First-principles data

Compound	Space group	Case	observed	Theory	Remark	Result
CuPt-ordered InAlP2	R3m	-3% biaxial strain in the (0001) plane	In0.5Al0.5P (zincblende random alloy, F-43m): smallest direct gap = 2.6 eV (film, low-temperature optical absorption)	DSH	-	calculated minimum direct band gap 2.391 eV
monoclinic Zr₂B (zirconium boride)	C2/m	-	-	r2SCAN meta-GGA	-	ρλ along the worst axis 48.0 ×10⁻¹⁶ Ω m²
Sr2Sn3Ge	Pmm2	-	-	r2SCAN meta-GGA	-	V/N 31.5 Å3/atom
tetragonal Y₂O₂BrI	P4mm	+6.75% shear strain between [110] and [001]	-	HSE06+D3	-	minimum optical phonon frequency ω_min at the Γ point (imaginary modes negative) 54.24 cm^-1
tetragonal Rh₂NbIn intermetallic	P4/mmm	-	-	r2SCAN meta-GGA	-	V_zz(Rh) 2.22 ×10²¹ V/m²; EFG asymmetry parameter η at the Rh site 0.00; V_zz(Nb) 0.96 ×10²¹ V/m²; EFG asymmetry parameter η at the Nb site 0.00; absolute value of the nuclear quadrupole coupling constant of niobium 7.46 MHz; highest NQR transition frequency for Nb 1.24 MHz
KRaVS4	P21/m	-	-	r2SCAN+rVV10	-	convex hull distance ΔE_hull 2 meV/atom; cohesive energy 4.41 eV/atom; crystal density 3.72 g/cm3; formation energy per atom including spin-orbit coupling -1.578 eV/atom
tetragonal Rb₂AmCl₆ (rubidium americium chloride)	I4/m	-	-	r2SCAN+rVV10	-	calculated minimum direct band gap 0.64 eV
amorphous Ga₀.₂₈Ge₀.₀₈Si₀.₂Se₀.₄₄	-	-	-	r2SCAN+rVV10	a learned potential made the glass	mean Born effective charge of gallium 2.15 e; mean Born effective charge of germanium 0.56 e; mean Born effective charge of selenium -1.89 e; mean Born effective charge of silicon 0.95 e
rhombohedral Cr₂(SO₄)₃	R3̄	-	-	PBE+U	in its own antiferromagnetic order	net magnetization 0.00 μB/atom
amorphous La89Ti11 oxide	-	-	-	r2SCAN+rVV10	a learned potential made the glass	mass per unit volume 6.096 g/cm3; Young's modulus 84.9 GPa; mean cationic coordination number ⟨CN⟩ 6.41; bond length averaged over all bonds 2.421 angstrom; ΔE_f -3.66 eV/atom
Ru(101̄1) grown on rhombohedral Ga₂O₃(0001), fit 2	-	-	-	r2SCAN+rVV10	-	closest atomic contact across the interface 2.33 angstrom; interface dipole 0.514 eV
CaC2-type BaO₂	-	-	bulk modulus = 105 GPa	r2SCAN meta-GGA	-	bulk modulus B 77 GPa
orthorhombic HgZnSe₂ (mercury zinc selenide)	Pna2₁	-	-	r2SCAN+rVV10	-	single-crystal elastic constant C44 16.6 GPa; single-crystal elastic constant C55 16.2 GPa; single-crystal elastic constant C66 18.7 GPa
Sc2Ni2Zn3	C2/m	-	-	r2SCAN meta-GGA	-	ρλ along the worst axis 24.7 ×10⁻¹⁶ Ω m²
trigonal TlCaUCl₆ (thallium calcium uranium chloride)	P3̄1c	-	-	r2SCAN+U	-	convex hull distance ΔE_hull 42 meV/atom; crystal density 3.80 g/cm3
hexagonal V₅Ni intermetallic	P6₃/mmc	on the lattice of Ta5Ni	-	OFR2	doubtful	mean density of states in a window of roughly ±0.4 eV centred on E_F 1.402 states/eV per atom; spin polarization near the Fermi level -1.50 %; maximum local spin moment 1.783 μ_B